DFT results

[DFT-r2SCAN] orthorhombic Ga4 Pt5 Sr2 in No. 69: elastic modulus c44 = 43.3 GPa, elastic modulus c55 = 66.9 GPa, elastic modulus c66 = 45.7 GPa
[DFT-r2SCAN] orthorhombic Al1 Mn1 Sc1 in No. 74: elastic modulus c44 = 72.5 GPa, elastic modulus c55 = 70.3 GPa, elastic modulus c66 = 59.7 GPa
[DFT-r2SCAN] double perovskite La₂MgHfO₆: elastic modulus c46 = 5.4 GPa
[DFT-r2SCAN] monoclinic Au4 Cu2 Zn5 in No. 10: elastic modulus c46 = 4.0 GPa
[DFT-r2SCAN] rhombohedral Cu1 Pd1 Sr6 in No. 148: elastic modulus c15 = -0.2 GPa
[r2SCAN+rVV10] orthorhombic As1 Sb1 Sr2 Zn1 in No. 36: elastic modulus c44 = 23.3 GPa, elastic modulus c55 = 28.2 GPa, elastic modulus c66 = 33.0 GPa
[DFT-r2SCAN] monoclinic Al6 Mg1 O10 in No. 8: elastic modulus c44 = 94.5 GPa, elastic modulus c55 = 91.7 GPa, elastic modulus c66 = 135 GPa, elastic modulus c15 = 37.0 GPa, elastic modulus c25 = -39.7 GPa, elastic modulus c35 = -4.7 GPa
[r2SCAN+rVV10] triclinic As2 Cd1 Ge1 Rb1 in No. 2: elastic modulus c45 = 4.5 GPa, elastic modulus c46 = 3.6 GPa, elastic modulus c56 = 1.2 GPa
[DFT-r2SCAN] La2PdAuZn4 in Amm2: elastic modulus c44 = 13.2 GPa, elastic modulus c55 = 27.0 GPa, elastic modulus c66 = 43.7 GPa
[DFT-r2SCAN] monoclinic Au2 Mn1 Pd6 in No. 12: elastic modulus c11 = 241 GPa, elastic modulus c12 = 150 GPa, elastic modulus c13 = 115 GPa, elastic modulus c22 = 206 GPa, elastic modulus c23 = 146 GPa, elastic modulus c33 = 249 GPa
[DFT-r2SCAN] monoclinic B4 Mo1 Ti3 in No. 6: elastic modulus c46 = 5.7 GPa
[DFT-r2SCAN] orthorhombic Ca1 F2 in No. 62: elastic modulus c44 = 16.2 GPa, elastic modulus c55 = 39.4 GPa, elastic modulus c66 = 49.5 GPa
[DFT-r2SCAN] beta-ZrMo₂O₈: elastic modulus c11 = 194 GPa, elastic modulus c12 = 101 GPa, elastic modulus c13 = 92.3 GPa, elastic modulus c22 = 119 GPa, elastic modulus c23 = 53.5 GPa, elastic modulus c33 = 194 GPa
[DFT-r2SCAN] orthorhombic Co1 Rh1 Y2 Zn1 in No. 44: elastic modulus c44 = 23.7 GPa, elastic modulus c55 = 39.4 GPa, elastic modulus c66 = 33.2 GPa
[DFT-r2SCAN] VCrAs4 in Cm: elastic modulus c44 = 103 GPa, elastic modulus c55 = 84.4 GPa, elastic modulus c66 = 74.4 GPa, elastic modulus c15 = 8.4 GPa, elastic modulus c25 = 8.8 GPa, elastic modulus c35 = -6.7 GPa
[DFT-r2SCAN] paratellurite (TeO₂): elastic modulus c11 = 51.8 GPa, elastic modulus c12 = 47.1 GPa, elastic modulus c13 = 18.3 GPa, elastic modulus c33 = 89.1 GPa, elastic modulus c44 = 26.4 GPa, elastic modulus c66 = 60.6 GPa [expt.: C11 55.7 GPa (single crystal), C12 48.6 GPa (paratellurite, 298 K), C13 22 GPa (tetragonal, single crystal), C33 115.6 GPa (single crystal, resonant ultrasound down to 10 K), C44 26.9 GPa (single crystal, resonant ultrasound down to 10 K), C66 66.8 GPa (paratellurite, single crystal)]
[DFT-r2SCAN] tetragonal Al5 Sc4 Zr1 in No. 123: elastic modulus c11 = 101 GPa, elastic modulus c12 = 77.0 GPa, elastic modulus c13 = 83.7 GPa, elastic modulus c33 = 89.4 GPa, elastic modulus c44 = 91.0 GPa, elastic modulus c66 = 86.3 GPa
[DFT-r2SCAN] monoclinic Ba6 In2 Rh1 in No. 14: elastic modulus c44 = 10.7 GPa, elastic modulus c55 = 9.2 GPa, elastic modulus c66 = 8.6 GPa, elastic modulus c15 = -0.6 GPa, elastic modulus c25 = -0.1 GPa, elastic modulus c35 = 0.1 GPa
[DFT-r2SCAN] rhombohedral Cs2 Cu3 F12 Hf1 in No. 166: elastic modulus c11 = 80.5 GPa, elastic modulus c12 = 30.6 GPa, elastic modulus c13 = 21.2 GPa, elastic modulus c33 = 55.8 GPa, elastic modulus c44 = 14.3 GPa, elastic modulus c14 = -1.3 GPa
[DFT-r2SCAN] orthorhombic Au1 Ca6 Pt2 in No. 71: elastic modulus c11 = 64.7 GPa, elastic modulus c12 = 20.1 GPa, elastic modulus c13 = 46.5 GPa, elastic modulus c22 = 90.0 GPa, elastic modulus c23 = 20.3 GPa, elastic modulus c33 = 64.7 GPa
[DFT-r2SCAN] orthorhombic Mn1 N2 Si1 in No. 33: elastic modulus c44 = 97.0 GPa, elastic modulus c55 = 79.1 GPa, elastic modulus c66 = 104 GPa
[r2SCAN+rVV10] triclinic In2 S2 Se2 Zn1 in No. 1: elastic modulus c24 = -5.1 GPa, elastic modulus c25 = -0.1 GPa, elastic modulus c26 = -0.5 GPa, elastic modulus c34 = -5.4 GPa, elastic modulus c35 = 0.0 GPa, elastic modulus c36 = 0.1 GPa
[DFT-r2SCAN] monoclinic Ag1 Ca2 Pt1 in No. 11: elastic modulus c11 = 84.1 GPa, elastic modulus c12 = 46.1 GPa, elastic modulus c13 = 33.8 GPa, elastic modulus c22 = 87.0 GPa, elastic modulus c23 = 46.2 GPa, elastic modulus c33 = 66.0 GPa
[r2SCAN+U] rhombohedral Cr1 F6 W1 in No. 148: elastic modulus c11 = 60.1 GPa, elastic modulus c12 = -0.8 GPa, elastic modulus c13 = 32.3 GPa, elastic modulus c33 = 73.0 GPa, elastic modulus c44 = 53.7 GPa, elastic modulus c14 = -28.0 GPa
[r2SCAN+U] trigonal F6 Li1 Mn1 V1 in No. 150: elastic modulus c11 = 123 GPa, elastic modulus c12 = 59.1 GPa, elastic modulus c13 = 68.5 GPa, elastic modulus c33 = 120 GPa, elastic modulus c44 = 50.6 GPa, elastic modulus c14 = -6.1 GPa
[DFT-r2SCAN] monoclinic Ba2 Ca5 Sr5 in No. 12: elastic modulus c11 = 15.6 GPa, elastic modulus c12 = 11.7 GPa, elastic modulus c13 = 10.3 GPa, elastic modulus c22 = 15.1 GPa, elastic modulus c23 = 11.6 GPa, elastic modulus c33 = 16.5 GPa
[DFT-r2SCAN] triclinic K₂Mg(H₂P₂O₇)₂·2H₂O in No. 2: elastic modulus c24 = 4.2 GPa, elastic modulus c25 = 3.5 GPa, elastic modulus c26 = 0.0 GPa, elastic modulus c34 = 6.3 GPa, elastic modulus c35 = 4.9 GPa, elastic modulus c36 = 0.3 GPa
[DFT-r2SCAN] orthorhombic Al1 Cu1 S4 Ti1 in No. 74: elastic modulus c11 = 168 GPa, elastic modulus c12 = 51.4 GPa, elastic modulus c13 = 70.1 GPa, elastic modulus c22 = 167 GPa, elastic modulus c23 = 82.1 GPa, elastic modulus c33 = 135 GPa
[DFT-r2SCAN] hexagonal Ca1 Mg1 Pt1 in No. 189: elastic modulus c11 = 106 GPa, elastic modulus c12 = 43.1 GPa, elastic modulus c13 = 53.6 GPa, elastic modulus c33 = 102 GPa, elastic modulus c44 = 40.7 GPa
[r2SCAN+rVV10] La2FeCo in R3m: elastic modulus c11 = 61.9 GPa, elastic modulus c12 = 37.7 GPa, elastic modulus c13 = 16.6 GPa, elastic modulus c33 = 46.7 GPa, elastic modulus c44 = 1.7 GPa, elastic modulus c14 = 3.3 GPa